When the Hf₂Cu/GaSb(001) contact is calculated with r2SCAN with HSE06 band edges (remark: this method failed its lab check), the electron barrier is 0.35 eV and the hole barrier is 0.18 eV.
When zinc-site antimony in cubic ordered ZnSe₀.₂₅Te₀.₇₅ (space group P4̄3m, no. 215) (1/16 substitution) is calculated with DFT-HSE06 (remark: doubtful: the run may have ended in a false, metastable or unconverged electronic or spin state), the computed widest gap near the Fermi level is 1.268 eV and the computed gap between filled and empty levels is 0.000 eV.
When an interstitial copper atom in triclinic Hf₃GeO₈ (space group P1̄, no. 2) is calculated with the study of a defect (r2SCAN, against HSE06's band edges), the defect's formation energy in mid-gap, under the growth that favours it is 2.28 eV and the mid-gap cost of interstitial Cu from its element is 2.28 eV.
We ran r2SCAN+rVV10 on cubic Fr₂NaAmBr₆ (space group Fm3̄m, no. 225) and found that its electron effective mass is 4.60 m_e.
In the lab, undoped Mg2SiO4 (forsterite, Pnma) shows a band gap of 8.8 eV (298 K, approximate value). We ran DFT-HSE06 on magnesium-site molybdenum (site 2 of 3) in wadsleyite (magnesium orthosilicate) (1/16 substitution) and found that its computed widest gap near the Fermi level is 3.307 eV, its computed gap between filled and empty levels is 2.082 eV and its net spin moment of the cell is 2 μB.
When C14H8N2O2 (space group P21/c) is calculated with r2SCAN+rVV10, the volume is 10 Å³/atom.
When tetragonal CePd₂Al₂ (space group P4/nmm, no. 129) is calculated with DFT-r2SCAN (remark: One compound that might be among its lowest competing phases, CePdAl (from the Materials Project, space group Pmmn, with 42 atoms in its primitive cell), went uncalculated, so the energy above the hull may be too low), the energy above hull is 5 meV/atom.
When ThSi2-type YSi2 (space group I41/amd) (-1.5% biaxial strain in the (110) plane) is calculated with DFT-r2SCAN, the density of states within about 0.2 eV of the Fermi level is 0.414 states/eV per atom, the energy relative to the unstrained cell is 4.745 meV/atom and the mean in-plane stress, positive in tension is -2.716 GPa.
When Li3WO4(OH) (space group P63mc) is calculated with DFT-HSE06, the computed least direct gap is 6.25 eV and the computed band gap with spin-orbit coupling is 6.19 eV.
We ran r2SCAN+rVV10 shifted to the HSE06 gap on C12H11Br2CuN3 (space group P21) and found that its refractive index at 589 nm (along b) is 1.69, its refractive index at 589 nm (at 5° from a) is 1.92 and its refractive index at 589 nm (nearly perpendicular to the ab plane) is 2.11.
We ran r2SCAN+rVV10 on the (102) surface plane of tetragonal FeRh₅Ga₄ (space group P4/mmm, no. 123) and found that its surface energy is 2.3 J/m2.
When cubanite (CuFe₂S₃) is calculated with MS2, the elastic constant C33 is 104 GPa, the elastic constant C44 is 23.4 GPa and the elastic constant C66 is 17.9 GPa.